DFT results

DFT (r2SCAN) gives ClErO4W [C2/m, #12] (remark: elastically unstable) an elastic constant C11 of 163 GPa, an elastic constant C12 of 46.3 GPa, an elastic constant C13 of 70.5 GPa, an elastic constant C22 of 170 GPa, an elastic constant C23 of 26.8 GPa and an elastic constant C33 of 125 GPa.

DFT (r2SCAN) gives Ag2BaSe4Sn [I-42m, #121] an average volume per atom of 28 A^3/atom. Experiment gives Ag2BaSe4Sn (I222) a volume of 27.81 Å³/atom (298 K, diffraction).

MACE-MPA-0 (machine-learned potential) predicts that AuIn [Pnma] has an average volume per atom of 22 A^3/atom.

r²SCAN+rVV10 gives Cl6InNaTl2 [I4/m, #87] a V_zz(Na) of 0.33 ×10²¹ V/m², an electric field gradient asymmetry η at the sodium nucleus of 0.00, a Na quadrupolar coupling constant C_Q (absolute value) of 0.836 MHz, a highest Na NQR frequency of 0.418 MHz, a V_zz(Tl) of -6.86 ×10²¹ V/m² and an electric field gradient asymmetry η at the thallium nucleus of 0.00.

DFT (r2SCAN) gives MgSn4Ti [I4/mcm, #140] a mean Mg Bader volume of 7.0 Å^3, a mean Ti Bader volume of 13.3 Å^3 and a mean Sn Bader volume of 30.8 Å^3.

r²SCAN+U gives Ni2O6SbSc [R3, #146] a root-mean-square displacement of oxygen along the c axis at 298 K of 0.072 Å and an rms vibrational amplitude of oxygen in a direction perpendicular to c at 298 K of 0.068 Å.

r²SCAN+rVV10 shifted to the HSE06 gap predicts that Cd2Cl9Cs3Pb [P-3m1, #164] has an E_onset (direct absorption, α = 1/μm) of 4.24 eV, a theoretical excess of the optical onset over the energy gap of 1.11 eV, an E_onset (direct absorption, α = 10/μm) of 4.31 eV, an α at 589 nm (direct transitions only) of 0.00 per μm and a maximum theoretical PV efficiency for a 0.5-micrometer-thick absorber (direct absorption only) of 0.0 %.

hybrid DFT (HSE06) gives Ca2Cu3 [P-3m1] an electronic density of states near the Fermi level (within about 0.2 eV) of 0.429 states/eV per atom.

r²SCAN+rVV10 predicts that BBiSe4Sr [C2/m, #12] has a theoretical monolayer band gap with spin-orbit coupling of 1.98 eV.

r²SCAN+rVV10 gives AlCr3Te8V [R3m, #160] a μ_0M_s of 0.33 T and a spin polarization ratio at the Fermi level of 90 %.

WC gives AlCoRuNi [Pmmm] a magnetic moment per atom of 0.6 μB per atom.

r²SCAN+rVV10 predicts that PuSn2Sb [P4/mmm] has an interband contribution to ε_2 at 3 eV of 16 and an interband contribution to ε_2 at 5 eV of 7.6.

PBEsol+DMFT gives Au3CoNi4 [Cmmm, #65] a largest long-lived d-shell local moment in the paramagnetic state of 1.680 μB and a max. d-shell μ_inst of 1.882 μB.

r²SCAN with HSE06 band edges predicts that Cr on Zn's site in ZnBe3Te4 [P-43m] (in the growth that favours it most) has an E_f(q = +2, E_F = E_VBM) of 1.28 eV, an E_f(q = +1, E_F = E_VBM) of 0.84 eV, an E_f(q = 0, E_F = E_VBM) of 1.17 eV and an E_f(q = -1, E_F = E_VBM) of 2.54 eV.

hybrid DFT (HSE06) predicts that Al3N4Y [Pm-3m, #221] has an E_form of -1.0 eV per atom.

DFT (r2SCAN) gives the point defect Hg_Al in Al2Pd [Fm-3m, #225] (substituted fraction x = 1/32) (remark: doubtful) an electronic density of states near the Fermi level (within about 0.4 eV) of 0.337 states/eV per atom.